Compound; Space group; Case; Functional; Remark; Result; expt.
D022 HfAl3; I4/mmm; -; DFT-r2SCAN; -; "average Bader volume of Hf 17.0 Å3; average Bader volume of Al 17.0 Å3"; -
Na2ScGaI6; R3; -; r²SCAN+rVV10; -; heat of formation -1.18 eV atom⁻¹; -
hexagonal MnZr3Hf3Sb2; P-62m; -; r²SCAN + SOC; -; "magnetic anisotropy energy density 1.14 MJ/m³; anisotropy energy E_ani 1.4 meV per magnetic atom"; -
rhombohedral CdS; R3m; [1-100] axis strained uniaxially by -1.5%; DFT (LDA); -; average volume per atom 23.6 Å3/atom; unstrained CdS (F-43m): volume 24.81 Å³/atom (diffraction)
HfTiMoPd; P4mm; neutral Hf-on-Pd antisite, 32-atom cell, from the pure elements; DFT (LDA); doubtful: it includes the strain energy of another functional's geometry; formation energy 1.73 eV; -
tetragonal Pd2ZrLa; P4/mmm; -; DFT-r2SCAN; -; "intensity reflection coefficient at 450 nm 43 %; intensity reflection coefficient at 550 nm 49 %; intensity reflection coefficient at 633 nm 50 %; intensity reflection coefficient at 650 nm 50 %"; -
orthorhombic Sn4Pd5Ba2; Fmmm; -; DFT-r2SCAN; -; "Ba 5d partial density of states at the Fermi level per eV per Ba atom 0.71; Pd 4d partial density of states at the Fermi level per eV per Pd atom 0.27; Sn 5s partial density of states at the Fermi level per eV per Sn atom 0.067; Sn 5p partial density of states at the Fermi level per eV per Sn atom 0.69"; -
Ta2MoSi6; C222; -; DFT-r2SCAN; -; DOS at EF 0.26 per eV per atom; -
orthorhombic InCuTe2; Pmn21; -; r²SCAN+rVV10; -; "3d orbital population per Cu atom (occupied states) 9.8; band center ε_3d − EF of occupied Cu states -2.61 eV; 5s orbital population per In atom (occupied states) 1.2; band center ε_5s − EF of occupied In states -6.87 eV; 5p orbital population per In atom (occupied states) 1.7; 5s orbital population per Te atom (occupied states) 1.7"; -
monoclinic In10Pb6S21; C2/m; -; r²SCAN shifted to the HSE06 gap; -; "n(589 nm) nearly ⊥ ab 3.27; real part of the refractive index for E ∥ b at 589 nm 3.42; refractive index at 589 nm for light polarized at 7° to a 3.43"; -
orthorhombic Na2UO9P2; Pna21; native O interstitial; r²SCAN with HSE06 band edges; -; "no-phonon line energy for hole trapping by the defect in charge state -2 2.85 eV; relaxation energy for hole capture in charge state -2 0.89 eV; average phonon energy for hole capture in charge state -2 76 meV; lower bound on the Huang–Rhys factor S for hole capture in charge state -2 11.7; classical barrier ΔEb for non-radiative hole capture in the -2 charge state 1.09 eV; vertical emission energy for radiative hole capture by the -2 state 1.96 eV"; -
rhombohedral GaFe3Ta2; R-3m; -; DFT-r2SCAN; -; average volume per atom 13.7 Å3/atom; -
tetragonal Ru2TiHf; P4/mmm; -; DFT-r2SCAN; -; "avg. Bader charge (Hf) 1.55 e; avg. Bader charge (Ti) 1.46 e; avg. Bader charge (Ru) -1.50 e"; -
triclinic Ni24MgSr23O72; P1; spin polarization neglected; r²SCAN+U; -; average volume per atom 12.0 Å3/atom; -
rhombohedral Ni2MgAsO6; R3; As-site Te, 1 out of 4; DFT-r2SCAN; doubtful; ΔE_sub 0.69 eV; -
orthorhombic GeAsS; Pnna; interstitial H atom, at the allowed chemical potentials that minimize its formation energy; r²SCAN+rVV10 with HSE06 band edges; -; ΔHf (EF = E_VBM + Eg/2) 1.42 eV; -